Calculated properties

Formula & Space group & System & measured & Theory & Remark & Result \\
\hline
As$_{3}$La$_{8}$NP$_{3}$ & No. 166 & - & - & r²SCAN+rVV10 & - & EFG V$_{zz}$ (N) -0.06 ×10²¹ V/m²; electric field gradient asymmetry η at the nitrogen nucleus 0.00; abs(C$_{Q}$) for N 0.029 MHz; frequency of the uppermost N NQR line 0.022 MHz \\
Br$_{6}$CdK$_{2}$Sn & No. 146 & - & - & GW (G0W0 from r²SCAN) & - & calculated lowest direct bandgap 3.823 eV \\
Ru$_{2}$CeB$_{2}$ & Fddd, no. 70 & - & - & DFT (r2SCAN) & - & average net Bader charge per Ce atom 1.58 e; average net Bader charge per Ru atom -0.45 e; average net Bader charge per B atom -0.35 e \\
Al$_{3}$CZr$_{5}$ & No. 193 & - & - & DFT (r2SCAN) & - & D$_{calc}$ 5.41 g cm⁻³; E$_{hull}$ (compound itself excluded from the hull) 61 meV/atom; atomisation energy per atom 5.77 eV/atom; N(E$_{F}$) 0.68 per eV per atom \\
Mg2ZnRuO6 & R3 & - & - & DFT (r2SCAN) & - & elastic constant C$_{15}$ 2.1 GPa \\
glassy SrO–SiO$_{2}$–Al$_{2}$O$_{3}$ (45.8 mol% SrO, 42.5 mol% SiO$_{2}$, 11.7 mol% Al$_{2}$O$_{3}$) & - & - & - & a learned potential & - & mass density ρ$_{m}$ 3.401 g cm⁻³; number density of atoms 66.957 atoms/nm³; mean coordination of the cations 5.209 \\
Cu$_{3}$TaS$_{4}$(100)/BaO(100) junction & - & - & - & r²SCAN+rVV10 & - & shortest nearest-neighbor distance across the interface 1.83 Å \\
Sr2Au4InSi3 & P-4m2 & - & - & DFT (r2SCAN) & - & density of electronic states at ε$_{F}$ 0.37 per eV per atom \\
NbNi$_{2}$S$_{3}$ & No. 11 & - & - & r²SCAN+rVV10 & - & nearest-neighbour bond length d(Ni–S) 2.21 Å; nearest-neighbour bond length d(Nb–S) 2.35 Å \\
In$_{2}$LaY$_{9}$ & No. 123 & - & - & DFT (r2SCAN) & With all its spins parallel, the crystal lies 14 meV per spin above this order in r2SCAN, which is far less than in the model. So its spins don't follow the model, and none of these values can be relied on & antiferromagnetic transition temperature 271 K; magnetic transition temperature (MFA) 524 K; Curie–Weiss θ 300 K; width of the magnon spectrum 822 meV \\
Hf$_{2}$Zn & No. 139 & - & - & DFT (r2SCAN) & - & percentage change in lattice constant a for a volume change of 1% 0.33; relative change in cell parameter c (%) for a relative volume change of 1% 0.34 \\
LaY2Co4Ga2 & C2/m & +1.5% uniaxial strain along [001] & - & DFT (r2SCAN) & - & lattice parameter a 10.21 Å; unit-cell parameter b 4.169 Å; c lattice constant 8.124 Å; D$_{calc}$ 6.781 g cm⁻³; average nearest-neighbor distance ⟨d$_{NN}$⟩ 2.558 Å; shortest La–X distance (X in the first shell) 2.679 Å \\
Ca$_{2}$O$_{10}$Si$_{2}$TiZr & No. 2 & H in an interstitial position (H$_{i}$), at the chemical potential limit most favorable to the defect & - & r²SCAN with HSE06 band edges & further charges may be stable & defect formation energy ΔH$_{D}$,q (q = +1, E$_{F}$ = E$_{V}$) -2.60 eV; defect formation energy ΔH$_{D}$,q (q = 0, E$_{F}$ = E$_{V}$) 1.18 eV; defect formation energy ΔH$_{D}$,q (q = -1, E$_{F}$ = E$_{V}$) 6.70 eV \\
NiO$_{2}$Pt & No. 166 & - & - & r²SCAN+U & metallic, and in good metals electrons carry most of the heat & bulk-to-shear modulus ratio 2.37; longitudinal speed of sound 5.35 km s⁻¹; speed of sound (transverse waves) 2.78 km s⁻¹; average sound velocity 3.11 km s⁻¹; Debye temperature 419 K; glass limit of κ$_{lat}$ 1.2 W m⁻¹ K⁻¹ \\
Pm-3m HoHg(100) on P63mc CdSe(11-20) & - & - & - & r²SCAN+rVV10 & - & shortest nearest-neighbor distance across the interface 2.84 Å; interfacial dipole -1.02 eV \\
CuNb$_{2}$Zn$_{3}$ & No. 194 & - & - & DFT-PBEsol & - & E$_{f}$ -0.13 eV/atom \\
FrNbS$_{4}$Tl$_{2}$ & No. 121 & - & - & DD-r²SCANH & - & calculated band-gap energy 3.94 eV \\
CoDySi & No. 62 & - & - & DFT (r2SCAN) & - & Dy 5d orbital occupancy per atom 2.4; barycentre of the filled part of the Dy 5d band referenced to the Fermi energy -2.58 eV; Co 3d orbital occupancy per atom 7.9; barycentre of the filled part of the Co 3d band referenced to the Fermi energy -1.91 eV; Si 3p orbital occupancy per atom 3.0; barycentre of the filled part of the Si 3p band referenced to the Fermi energy -3.02 eV \\
Ti3Fe2 & P4/mmm & - & - & DFT (r2SCAN) & - & unscreened Drude plasma frequency ħω_p 3.12 eV; lowest unscreened intraband plasma energy over electric-field directions 2.25 eV; lowest plasmon excitation energy 10.13 eV; percentage of solar radiation absorbed by an opaque slab 43 %; light transmittance τ$_{v}$ of a 10 nm layer 13 %; spectral extent of optical hyperbolicity 0.00 eV \\
BaGa$_{3}$Ni$_{2}$ & No. 63 & - & - & DFT (r2SCAN) & - & E$_{f}$ -0.48 eV/atom \\
Cd3Ga2 & P-3m1 & - & - & MS-B86bl & - & electronic density of states near the Fermi level (within about 0.2 eV) 0.327 states/eV per atom \\
Al$_{2}$MnPd & No. 123 & - & - & DFT (r2SCAN) & - & μ_Mn 3.39 Bohr magnetons; μ_Al -0.07 Bohr magnetons \\
tetragonal LaOCl & P4/nmm & - & formation enthalpy -1014 kJ/mol (powder, average of published experimental values) & revTPSS & - & E$_{f}$ -3.23 eV/atom \\
YPt$_{3}$(111)/SiO$_{2}$(101) (I-42d) junction & - & - & - & r²SCAN+rVV10 & - & shortest nearest-neighbor distance across the interface 2.14 Å; interfacial dipole -0.919 eV \\